Reported measurements

## KPb2Cl5 (P21/c, 32 atoms per cell, diffraction)
Experimental results
unit cell volume: 878.2 Å³, or 27.44 Å³ per atom

## AgC6O2N2H5S (P212121, Z = 4, 298 K, diffraction)
Experimental results
unit cell volume: 748.8 Å³, or 11.01 Å³ per atom